Computed values

We ran r²SCAN+rVV10 shifted to the HSE06 gap on orthorhombic RbGe3As3 in Pnma and found that its zero-frequency electronic refractive index is 3.32, its high-frequency dielectric constant ε_∞ is 11.0, its refractive index n (λ = 589 nm) is 3.95, its long-wavelength birefringence is 0.346, its birefringence at 589 nm is 0.808 and its direct optical absorption onset E_onset at 1 μm⁻¹ is 1.44 eV.
We ran HSE06+D3(BJ) on monoclinic HfVPt2Se8 in P2/m (FM) and found that its DOS within ~0.4 eV of E_F is 0.256 states/eV per atom, its DOS spin polarization near E_F is 25.79 % and its maximum local spin moment is 1.784 μB.
When the (0001) facet of 1T-NiTe2 is calculated with RPBE, the DFT-RPBE OH adsorption energy is 1.00 eV, the DFT-RPBE OOH adsorption energy is 4.28 eV and the DFT-RPBE adsorption energy of OH relative to that of OOH is -3.276 eV.
When γ-BaP2O6 (temp. 600 K) is calculated with r2SCAN, the phonon frequency at 50% of cumulative κ_lat (grain size 100 nm) is 79 cm-1.
When a random mixed crystal of YxLa1−xB6 (x = 0.25) in Pm-3m is calculated with r2SCAN, the mean nearest-neighbour Y–B distance is 3.03 Å and the mean nearest-neighbour La–B distance is 3.04 Å.
When tetragonal KTl(CN)4 in I41/a is calculated with r2SCAN, the magnetic moment is 0.0 Bohr magnetons per atom.
When holes in LuBi2O4Cl in P4/mmm is calculated with r²SCAN+SOC, the thermoelectric power (TEP) at room temperature with doping of 1e+18 per cubic centimetre is 556 uV/K, the thermoelectric power (TEP) at room temperature with doping of 1e+19 per cubic centimetre is 358 uV/K, the thermoelectric power (TEP) at room temperature with doping of 1e+20 per cubic centimetre is 166 uV/K and the thermoelectric power (TEP) at room temperature with doping of 1e+21 per cubic centimetre is 78 uV/K.
We ran r²SCAN+SOC on conduction-band electrons in orthorhombic YOF in Pnma and found that its thermoelectric power (TEP) at 600 K with doping of 1e+18 per cubic centimetre is -580 uV/K, its thermoelectric power (TEP) at 600 K with doping of 1e+19 per cubic centimetre is -386 uV/K, its thermoelectric power (TEP) at 600 K with doping of 1e+20 per cubic centimetre is -228 uV/K and its thermoelectric power (TEP) at 600 K with doping of 1e+21 per cubic centimetre is -155 uV/K.
We ran r2SCAN on CuAu-ordered GaAlAs2 in P-4m2 (-2.25% biaxial strain in the (100) plane) and found that its atomic volume is 22 Å³/atom.
When cubic Ru2HfAl in Fm-3m is calculated with r2SCAN, the mean formation energy of a set of vacancies is 2.37 eV.
When rhombohedral InGaZnO4 in R3m (uniaxial strain ε = +1.5% along [1-100]) is calculated with PBEsol, the calculated direct gap E_g,dir is 1.137 eV. In the lab, unstrained InGaZnO4 (R-3m) shows a band gap of 3.27 eV (powder, optical gap).
When orthorhombic ScTi in Amm2 is calculated with r2SCAN, the atomic volume is 21 Å³/atom.
When the (111) surface of Heusler Cu2TiIn in Fm-3m (ending in half a plane of In over Cu) is calculated with r2SCAN, the vacuum work function is 4.6 eV.
When Mo(110) on YAlO3(001) (orthorhombic perovskite structure) is calculated with r²SCAN+rVV10 with HSE06 band edges, the barrier height Φ_Bn is 3.03 eV.
We ran HSE06 on Ti3SnO8 in P2 (+1.5% uniaxial strain along [100]) and found that its calculated E_gap is 4.0 eV.
We ran r²SCAN+rVV10 on orthorhombic Cs2ZnHfS4 in Fddd and found that its m_h* along a is 1.2 mₑ, its effective mass of holes in the b direction is 2.2 mₑ and its effective mass of holes in the c direction is 40 mₑ.